Calculated properties

Calculations on Ti4AgZn (space group P4/mmm) with SCAN+rVV10 yield a volume per atom of 16.3 Å3/atom.

With r²SCAN+rVV10, we obtain for GeSi2As3 (space group C2/m) a volume per atom of 23.2 Å3/atom.

Calculations on Ca3Ni7Pt2 (space group R-3m) with DFT-r2SCAN yield a volume per atom of 15.2 Å3/atom.

Calculations on SrMgAg2In2 (space group P-3m1) with r²SCAN+SOC yield a volume per atom of 24.9 Å3/atom.

Calculations on Sc4Zn3Ga (space group R-3m) with DFT-r2SCAN yield a volume per atom of 18.5 Å3/atom.

Calculations on AgAuNi6In2 (space group Cm) with SevenNet-0 (machine-learned potential) yield a volume per atom of 14.3 Å3/atom.

Calculations on CaPt5Ge2 (space group Immm) with DFT-r2SCAN yield a volume per atom of 17.3 Å3/atom.

Calculations on Ag3NbS4 (space group P-43m) with DFT-r2SCAN yield a volume per atom of 27.7 Å3/atom.

With DFT-r2SCAN, we obtain for BeZnSi2As4 (space group I-4) a volume per atom of 20.2 Å3/atom.

Calculations on Sc9Al3O2 (space group P-3m1) with DFT-r2SCAN yield a volume per atom of 18.3 Å3/atom.

Calculations on Zr2NiPdCu2Al2 (space group P-4m2) with DFT-r2SCAN yield a volume per atom of 15.1 Å3/atom.

Calculations on Zr3NbIn2C2 (space group P3m1) with r²SCAN+rVV10 yield a volume per atom of 17.5 Å3/atom.

Calculations on LaCoGe3 (space group I4mm) with vdW-DF-cx yield a volume per atom of 18.2 Å3/atom. In the lab, it shows a volume of 18.67 Å³/atom (diffraction).

Calculations on CuBe2CoO4 (space group R-3m) with r²SCAN+U yield a volume per atom of 8.3 Å3/atom.

Calculations on GeTaN3 (space group C2/m) with DFT-r2SCAN yield a volume per atom of 12.6 Å3/atom.

With r²SCAN+rVV10, we obtain for PdSnSe3 (space group C2/m) a volume per atom of 26.5 Å3/atom.

Calculations on HfSn2SiO8 (space group Cmm2) with PET-OMAD-S (machine-learned potential) yield a volume per atom of 11.1 Å3/atom.

Calculations on W2NbRu2Cu (space group P4mm) with DFT-r2SCAN yield a volume per atom of 14.8 Å3/atom.

With DFT-PBEsol, we obtain for cubic dicalcium stannide (space group Fm-3m) (uniaxially strained by -1% along [001]) a volume per atom of 34.5 Å3/atom.

Calculations on Ca2PtO4 (space group Cmmm) with WC yield a volume per atom of 14.3 Å3/atom.

Calculations on BiCo2F9 (space group P321) with PET-OMat-S (machine-learned potential) yield a volume per atom of 15.0 Å3/atom.

With r²SCAN+rVV10, we obtain for Pd3VTe8 (space group C2/m) a volume per atom of 25.1 Å3/atom.

With r²SCAN+SOC, we obtain for Ag3Sb (space group Pmmn) a volume per atom of 19.5 Å3/atom. As measured, Ag3Sb (Pmmn) has a volume of 19.03 Å³/atom (diffraction).

With r²SCAN+rVV10, we obtain for Sr2TeI2 (space group P-3m1) a volume per atom of 42.0 Å3/atom.